Cs2Rb2CdSb2 [R-3m] by r2SCAN+rVV10 → field gradient Vzz (Cs) 0.55 ×10²¹ V/m², field gradient's asymmetry (Cs) 0.00, quadrupole coupling size (Cs) 0.045 MHz, highest NQR line (Cs) 0.010 MHz, field gradient Vzz (Rb) 5.85 ×10²¹ V/m², field gradient's asymmetry (Rb) 0.00
CuAs3O8 [C2/m] by r2SCAN + spin-orbit coupling (remark: The undoped crystal's own electrons and holes change the coefficient by 10 μV/K or more up to 10²⁰ per cm³ at 300 K, up to 10²¹ at 600 K and up to 10²¹ at 900 K, and the second set's often at heavier doping and lower temperature too. Those values, of which some even have their sign reversed, hang on the gap, and on giving electrons and holes the same relaxation time. r2SCAN usually makes a gap too narrow. HSE06 gives these bands a gap of 0.96 eV; The holes are so heavy that they may hop rather than move in bands, which the calculation assumes) → undoped Seebeck coefficient (third, 300 K) -119 μV/K, undoped Seebeck coefficient (third, 600 K) -74 μV/K, undoped Seebeck coefficient (third, 900 K) -68 μV/K
HoPt2Si2 [P4/nmm] by r2SCAN meta-GGA → states at Fermi level with spin-orbit coupling 0.45 per eV per atom
InGaP2 [P3m1] by DFT (PBEsol) → hole mass (harmonic mean over directions) 0.188 m_e
vanadium(II) oxide [Pmmn] by r2SCAN+U → log moment slope with log volume 0.37, hydrostatic bulk modulus 178 GPa
ZrNb2Mn3 [P4/mmm] by r2SCAN meta-GGA → elastic constant (C11) 143 GPa, elastic constant (C12) 55.2 GPa, elastic constant (C13) 66.7 GPa, elastic constant (C33) 164 GPa, elastic constant (C44) 32.0 GPa, elastic constant (C66) 30.8 GPa
LiAlSi [F-43m], n-type carriers by HSE06 + spin-orbit coupling → highest power factor over relaxation time (300 K) 7.7 ×10¹⁰ W/(m K² s), highest power factor over relaxation time (600 K) 21 ×10¹⁰ W/(m K² s), highest power factor over relaxation time (900 K) 43 ×10¹⁰ W/(m K² s)
Sr4PbI4 [C2/m], at 300 K by r2SCAN+rVV10 → frequency below which heat is carried in 100 nm grains (50%) 27 cm-1, frequency below which heat is carried in 100 nm grains (90%) 68 cm-1
BaBS3 [P1] by DFT (PBEsol) → lattice constant a 4.352 Å, lattice constant b 6.578 Å, lattice constant c 9.302 Å, density 3.310 g/cm³, mean distance to the nearest neighbour 2.084 Å
CuPt-type PtAg, (02-21) surface plane by r2SCAN meta-GGA → surface energy 1.46 J/m2
hexagonal Ta2GaC (0001) grown on trigonal Hf2N2S (0001) by r2SCAN+rVV10 → shortest distance across 2.10 Å, interface dipole 0.978 eV
LiMn2Pd3 [Pmma] by r2SCAN meta-GGA → net magnetic moment 0.00 μB/atom
RuAsSe [P21], Ru-site vacancy, site 2a at 0.22 0.5 0.96 by r2SCAN with HSE06 band edges (remark: further charges may be stable) → zero phonon line (electron capture at charge 0) 0.86 eV, relaxation energy (electron capture at charge 0) 0.11 eV, mean phonon energy (electron capture at charge 0) 22 meV, lower bound on the Huang Rhys factor (electron capture at charge 0) 4.8, classical barrier to nonradiative capture (electron capture at charge 0) 1.35 eV, emission peak if radiative (electron capture at charge 0) 0.76 eV
Na2RaCl4 [Cmcm] by r2SCAN+rVV10 → volume 26.4 Å³/atom
Pt2Cu9Au [P4/mmm] by r2SCAN meta-GGA → states at Fermi level with spin-orbit coupling 0.27 per eV per atom
Sc5O5N [C2/m] by r2SCAN meta-GGA → formation energy -3.30 eV/atom
CaPd6Sb [P4/mmm] by r2SCAN meta-GGA → formation energy -0.47 eV/atom
GaAm2SbO7 [Imma] by r2SCAN meta-GGA → field gradient Vzz (Ga) -5.04 ×10²¹ V/m², field gradient's asymmetry (Ga) 0.57, quadrupole coupling size (Ga) 20.8 MHz, highest NQR line (Ga) 11.0 MHz, field gradient Vzz (Sb) 12.7 ×10²¹ V/m², field gradient's asymmetry (Sb) 0.29
Ti2Pd3 [C2/m], Ag at the Ti position, 1 in 12 by PET-OMat-S (machine-learned potential) → substitution energy 0.94 eV
Sr3MoO6 [P21/c], -2% biaxial strain in the (100) plane by HSE06 hybrid DFT → theoretical smallest direct gap 3.936 eV
La3CuGeSe7 [P63] by r2SCAN+rVV10 → rms displacement at 298 K (La, c) 0.095 Å, rms displacement at 298 K (La, perpendicular to c) 0.090 Å, rms displacement at 298 K (Cu, c) 0.165 Å, rms displacement at 298 K (Cu, perpendicular to c) 0.100 Å, rms displacement at 298 K (Ge, c) 0.082 Å, rms displacement at 298 K (Ge, perpendicular to c) 0.096 Å
Sr4GaBi4 [P42/nmc] by r2SCAN+rVV10 → absorption of a small sphere in water (400 to 700 nm) 11 μm²/μm³, absorption of a small sphere in water (700 to 1350 nm) 5.7 μm²/μm³
zinc-blende indium monophosphide [F-43m], +0.8% uniaxial strain along [110] by DFT (PBEsol) → lowest optical phonon at the zone centre (negative if imaginary) 294.2 cm⁻¹, mean lattice thermal conductivity at 300 K 64.24 W/(m K), mean lattice thermal conductivity at 300 K with a single isotope of each element 64.89 W/(m K); vs lab value: unstrained InP (F-43m): thermal conductivity 68 W/(m K) (300 K, handbook value)
TiPd8Zn2 [C2/m] by r2SCAN meta-GGA → interband ε2 (3 eV) 14, interband ε2 (5 eV) 5.6